First-principles data

compound, space group, method, result, measured
half-Heusler HfRhAs, F-43m, DFT (PBEsol), elastic constant C44 72.98 GPa; Poisson's ratio (Hill average) 0.338; longitudinal speed of sound in a polycrystal 4.784 km/s; transverse speed of sound in a polycrystal 2.369 km/s; elastic Debye temperature 300.8 K, -
LaNiAs, "P63/mmc, hexagonal", r2SCAN meta-GGA, formation energy -1.18 eV per atom, -
berthierite (FeSb2S4), -, rev-vdW-DF2, volume 19.7 Å³ per atom, volume = 21.65 Å³/atom (diffraction)
Zn7P10, Fdd2, r2SCAN meta-GGA, "rms displacement at 298 K (Zn, a) 0.108 Å; rms displacement at 298 K (Zn, b) 0.115 Å; rms displacement at 298 K (Zn, c) 0.119 Å; rms displacement at 298 K (P, a) 0.084 Å; rms displacement at 298 K (P, b) 0.081 Å; rms displacement at 298 K (P, c) 0.086 Å", -